DFT results

Task: estimate the HSE12 result for La5Ir2O12 [C2/m].
Answer: density of states within about 0.4 eV of the Fermi energy 0.140 states/eV per atom

Task: estimate the r2SCAN+rVV10 shifted to the HSE06 gap result for 4H-gallium selenide.
Answer: refractive index for 589 nm light polarised normal to the c axis 2.89 and RI at 589 nm (along c) 2.92
As measured, GaSe (P-6m2) has a refractive index of 2.993 (at 630 nm, in the basal plane, quoted from Abdullaev 1975). As measured, GaSe (phase not stated) has a refractive index of 2.57 (single crystal, at 1060 nm, along c, 293 K).